r²SCAN run on tetragonal Gd2 Mg1 Th1 (P4/mmm, #123) finished: mean atomic volume = 30.1 Å³ per atom
rev-vdW-DF2 run on ZrSSe (P3m1), at 3 GPa finished: mean atomic volume = 22.2 Å³ per atom
HSE06+D3 run on B2Br3I3 (Pm) finished: mean atomic volume = 40.0 Å³ per atom
r²SCAN+rVV10 run on K3Sc2TiTe6 (C2/m) finished: mean atomic volume = 31.4 Å³ per atom
r²SCAN+U run on monoclinic O24 Sr8 Ti7 (P2₁/c, #14) finished: mean atomic volume = 12.2 Å³ per atom
HSE run on Y4C3 (I-43d), at 3 GPa finished: mean atomic volume = 16.7 Å³ per atom
vdW-DF-cx run on tetragonal ordered Cs₀.₅K₀.₅HI₂ (I422, #97) finished: mean atomic volume = 37.5 Å³ per atom
r²SCAN run on tetragonal Al1 Mg1 Pt4 Sc2 (P4/mmm, #123) finished: mean atomic volume = 16.2 Å³ per atom
SCAN run on monoclinic B2 O10 Pb4 S1 (P2₁/c, #14) finished: mean atomic volume = 14.6 Å³ per atom; vs experimental value: volume = 14.55 Å³/atom (294 K, diffraction)
r²SCAN+D3(BJ) run on AlGa3Te3S (Cm) finished: mean atomic volume = 28.0 Å³ per atom
r²SCAN run on Zr5BiAs2 (I4/mcm) finished: mean atomic volume = 20.8 Å³ per atom
r²SCAN+rVV10 run on Sr2RuN2 (I4/mmm) finished: mean atomic volume = 18.9 Å³ per atom